Computed values

MnRuSi (manganese ruthenium silicide) (No. 62)
functional: r²SCAN+SOC
MAE/V: 0.56 MJ/m³

MgCdS2 (C2/m)
functional: r²SCAN
Pugh's ratio B/G: 3.18
compressional wave velocity: 4.95 km s⁻¹
S-wave velocity VS: 2.33 km s⁻¹
average acoustic velocity: 2.62 km s⁻¹
Debye temperature θD: 276 K
theoretical minimum κL: 0.67 W/(m·K)

barium manganese arsenide (No. 139)
functional: revTPSS
Mn spin moment: 3.45 μ_B
observed: ordered moment = 3.9 μB (ThCr2Si2 type, for Mn)

Ca4SeTe3 (R3m)
functional: rSCAN
remark: doubtful
electron band mass: 0.32 m0

Sc4PdZn2Ga intermetallic (No. 166)
functional: r²SCAN
4s orbital population per Ga atom (occupied states): 1.3
occupied Ga 4s band centre relative to EF: -6.64 eV
4p orbital population per Ga atom (occupied states): 3.0
occupied Ga 4p band centre relative to EF: -2.35 eV

TlSc(CO3)2 (No. 15)
functional: r²SCAN
mh* (12° from a*): 2.7 m0
effective mass of holes at 12° to the c-axis: 4.9 m0
hole effective mass along b: 6.0 m0

silver(I) selenite (No. 14), hole carriers
functional: r²SCAN+SOC
Seebeck coefficient at 600 K and a carrier concentration of 1e+18 cm⁻³: 810 μV/K
Seebeck coefficient at 600 K and a carrier concentration of 1e+19 cm⁻³: 612 μV/K
Seebeck coefficient at 600 K and a carrier concentration of 1e+20 cm⁻³: 414 μV/K
Seebeck coefficient at 600 K and a carrier concentration of 1e+21 cm⁻³: 218 μV/K

Sc2TeSe2 (No. 71)
functional: a thermal average over PBEsol's bands (fitted to HSE06's, with spin-orbit coupling)
hole conductivity effective mass (HSE06 bands): 0.255 m0

Mg2CdZnTe4 (magnesium cadmium zinc telluride) (No. 8)
functional: PBEsol
static dielectric constant: 9.6

Sc3CoRh2 intermetallic (No. 164)
functional: r²SCAN
heat of formation: -0.81 eV per atom

RbVO2(SO4) (No. 19)
functional: r²SCAN
remark: without LO-TO splitting
ω_max(Γ): 1311 cm^-1

Sr2ScSbO6 (P21/c), Co on Sc's site
functional: r²SCAN with HSE06 band edges
remark: further charges may be stable
(0/-1) level relative to the valence band maximum: 2.28 eV
(0/-1) level's depth below the conduction band minimum: 3.42 eV
(-1/-2) level relative to the valence band maximum: 4.95 eV
(-1/-2) level's depth below the conduction band minimum: 0.75 eV

ζ-Ti4N3
functional: r²SCAN
Tc (μ* = 0.10): 4.6 K
Tc (μ* = 0.16): 1.4 K

AgInTeSe (No. 24)
functional: r²SCAN+rVV10
percentage lattice strain Δa/a at 1% volume dilatation: 0.39
Δb/b (%) per 1% ΔV/V: 0.25
relative change in cell parameter c (%) for a relative volume change of 1%: 0.36

VBr2·2H2O (No. 12)
functional: r²SCAN+U+rVV10
me* (24° from c*): 0.96 m0
electron effective mass along [10−1]: 1.4 m0
electron effective mass me* along the b direction: 28 m0

Zn2GaO2N (No. 36), C_O, μi fixed by the host's decomposition phases
functional: r²SCAN with HSE06 band edges
remark: further charges may be stable
formation energy E_f of the defect with charge +2 for a Fermi level at the top of the valence band: 1.72 eV
formation energy E_f of the defect with charge +1 for a Fermi level at the top of the valence band: 3.07 eV
formation energy E_f of the defect with charge 0 for a Fermi level at the top of the valence band: 4.26 eV
formation energy E_f of the defect with charge -1 for a Fermi level at the top of the valence band: 6.24 eV